Experimental results

Task: give the experimental result for LiBeP (P4/nmm, Z = 2).
Answer: unit cell volume 78.91 Å³

Q: What unit cell volume has been measured for Mn3Co2O8 (Pmn21, Z = 2, diffraction)?
A: 264.2 Å³.